First-principles data

Crystal	Symmetry	Case	Functional	Result	lab value
BaInPCl	R-3m	temperature: 300	Boltzmann equation in PET-MAD, on a structure that the potential relaxed and DFT didn't	MLIP-BTE ⟨κ_lat⟩ at 300 K 2.45 W/m·K; average lattice thermal conductivity without isotope scattering at 300 K from the Boltzmann transport equation with a machine-learned interatomic potential 2.47 W/m·K; average phonon linewidth as a percentage of frequency at 300 K from a BTE calculation with a machine learning potential (MLP) 1.9 %; κ_C/(κ_P + κ_C) at 300 K (phonon BTE, ML potential) 3 %; relative weight of the four-phonon channel in the scattering of phonons that carry heat, from MLIP-based Boltzmann transport at 300 K 10 %; phonon mean free path at 50% cumulative lattice thermal conductivity at 300 K (BTE, machine-learning potential) 30.6 nm	-
α-gallium	-	-1% uniaxial strain along [100]	DFT (PBEsol)	volume 19 Å^3/atom	unstrained Ga (Cmce): volume = 19.47 Å³/atom (diffraction)